Calculated properties

| formula | space group | functional | λL [nm] | coherence length in the superconducting state [nm] | renormalized Sommerfeld coefficient γ0(1 + λep) [mJ/(K² mol of formula units)] | DOS at EF summed over both spin channels [per eV per atom] | plasma frequency ωp [eV] | vF,rms [×10⁶ m/s] | expt. |
|---|---|---|---|---|---|---|---|---|---|
| Li | Fm-3m, #225 | r²SCAN | 33 | 5700 | 1.5 | 0.47 | 6.9 | 0.90 | Li (Im-3m): plasma energy = 6.4 eV (Drude fit to optical data); Li (bcc, Im-3m): Sommerfeld coefficient = 1.63 mJ/(mol K²) |